{"formula": "potassium calcium bromide (K2CaBr4)", "sg": "Pbam, No. 55", "xc": "DFT-r2SCAN", "density [g/cm³]": 2.99, "energy above competing phases [meV/atom]": -2, "cohesive energy [eV/atom]": 3.45}
{"formula": "barium manganese hafnium selenide (Ba2MnHfSe5)", "sg": "Cmc21, No. 36", "case": "absolute temperature 300 K", "xc": "r²SCAN+rVV10", "frequency below which heat is carried (50%) [cm-1]": 30, "frequency below which heat is carried (90%) [cm-1]": 85}
{"formula": "calcium gadolinium oxide (CaGd4O7)", "sg": "P-1, No. 2", "xc": "DFT-r2SCAN", "bulk over shear modulus": 2.57, "longitudinal sound speed [km/s]": 5.26, "transverse sound speed [km/s]": 2.66, "mean sound speed [km/s]": 2.98, "Debye temperature [K]": 360, "minimum lattice thermal conductivity [W/(m K)]": 0.97}
{"formula": "C16H13FO3S", "sg": "P-1", "xc": "r²SCAN+rVV10", "nearest neighbours (C–H) [Å]": 1.08, "nearest neighbours (C–F) [Å]": 1.36, "nearest neighbours (C–O) [Å]": 1.36, "nearest neighbours (C–C) [Å]": 1.37, "nearest neighbours (O–S) [Å]": 1.44}
{"formula": "BeHgGe2P4", "sg": "I-4, No. 82", "xc": "HSEsol", "computed band gap [eV]": 1.56}
{"formula": "spinel MgSc2Te4", "xc": "DFT-r2SCAN", "volume [Å³ per atom]": 31.7}
{"formula": "NbO(PO4)", "sg": "Pna21, No. 33", "case": "neutral P vacancy, at the P-rich extreme", "xc": "DFT-r2SCAN", "unrelaxed formation energy [eV]": 17.41, "change of net moment [μB]": 1}
{"formula": "cobalt manganese titanium oxide (CoMn2TiO6)", "sg": "R3, No. 146", "case": "Mg dopant on a Mn site (site 1 of 2), 1 out of 8", "xc": "DFT-PBEsol", "substitution energy [eV]": -2.21}
{"formula": "α-CuMoO4", "sg": "P-1, No. 2", "xc": "DFT-HSE06", "computed least direct gap [eV]": 3.82}
{"formula": "strontium silver gallium germanide (SrAg2GaGe)", "sg": "I4mm, No. 107", "xc": "DFT-r2SCAN", "mean Bader basin volume (Sr) [Å³]": 19.4, "mean Bader basin volume (Ag) [Å³]": 22.4, "mean Bader basin volume (Ga) [Å³]": 20.2, "mean Bader basin volume (Ge) [Å³]": 23.7}
{"formula": "Mo-Rh-Pt compound MoRh4Pt4", "sg": "I4/mmm, No. 139", "xc": "DFT-r2SCAN", "elastic constant (C11) [GPa]": 478, "elastic constant (C12) [GPa]": 155, "elastic constant (C13) [GPa]": 219, "elastic constant (C33) [GPa]": 413, "elastic constant (C44) [GPa]": 167, "elastic constant (C66) [GPa]": 108}
{"formula": "copper zinc tin sulfide (Cu2ZnSnS4)", "sg": "I-4, No. 82", "case": "-3% strain applied along the [001] axis", "observed": "unstrained Cu2ZnSnS4 (I-4): volume 20.02 Å³/atom (293 K, diffraction)", "xc": "PET-OMat-S+D3(BJ) (machine-learned potential)", "volume [Å³ per atom]": 19.4}
{"formula": "ThP2S6", "sg": "P42/m", "xc": "r²SCAN+rVV10", "elastic constant (C16) [GPa]": -1.4}
{"formula": "orthorhombic YF3", "sg": "Pnma", "xc": "DFT-HSE06", "net magnetic moment [μB per atom]": 0.00}
{"formula": "ordered LaGe0.5Si1.5", "sg": "Pmm2, No. 25", "xc": "DFT-r2SCAN", "electrons per atom (filled shells, La 5d)": 2.2, "band centre from the Fermi level (filled shells, La 5d) [eV]": -2.52, "electrons per atom (filled shells, La 4f)": 0.2, "band centre from the Fermi level (filled shells, La 4f) [eV]": -1.31, "electrons per atom (filled shells, Ge 4s)": 1.3, "band centre from the Fermi level (filled shells, Ge 4s) [eV]": -8.96}
{"formula": "Sc12FeAl3", "sg": "Cmmm", "xc": "DFT-r2SCAN", "nearest neighbours (Sc–Fe) [Å]": 2.98, "nearest neighbours (Sc–Sc) [Å]": 2.99, "nearest neighbours (Sc–Al) [Å]": 3.10}
{"formula": "rubidium thallium sulfide (RbTlS3)", "sg": "P21, No. 4", "xc": "r²SCAN+rVV10", "computed least direct gap [eV]": 1.32, "computed band gap with spin-orbit coupling [eV]": 1.21}
{"formula": "KPSeS2", "sg": "Immm, No. 71", "xc": "r²SCAN+rVV10", "distance to the next valence band [eV]": 0.00}
{"formula": "lutetium gallium oxide (Lu3GaO6)", "sg": "Cmc21, No. 36", "case": "12 GPa", "xc": "DFT-PBEsol", "lowest optical phonon at the zone centre (negative if imaginary) [cm⁻¹]": 77.51, "mean electronic relative permittivity": 4.382, "long-wavelength refractive index (mean over directions)": 2.093}
{"formula": "rhombohedral GdOF(10-11) slab", "case": "outermost layer F, subsurface Gd", "xc": "DFT-r2SCAN", "filled surface states above valence top [eV]": 0.20, "tensile surface stress averaged over directions [N/m]": 1.2}
{"formula": "Cu2Al2Te3Se", "sg": "C2, No. 5", "xc": "r²SCAN+rVV10 and r²SCAN", "remark": "signs depend on the cell's orientation", "piezoelectric stress coefficient (e34) [C/m²]": 0.02, "piezoelectric stress coefficient (e36) [C/m²]": -0.01}
{"formula": "strontium gallium aluminum selenide (Sr2GaAlSe5)", "sg": "Cmc21, No. 36", "case": "Al on the Ga site", "xc": "r²SCAN+rVV10 with HSE06 band edges", "unpaired electrons (charge +1)": 1, "unpaired electrons (charge 0)": 0.00}
{"formula": "Na4Y2ScInSe8", "sg": "C2/m, No. 12", "xc": "DFT-PBEsol", "formation energy [eV per atom]": -1.43}
{"formula": "Mn-Co-Ni compound MnCo4Ni4", "sg": "I4/mmm, No. 139", "xc": "DFT-r2SCAN", "nearest neighbours (Co–Co) [Å]": 2.38, "nearest neighbours (Ni–Ni) [Å]": 2.44, "nearest neighbours (Mn–Ni) [Å]": 2.51}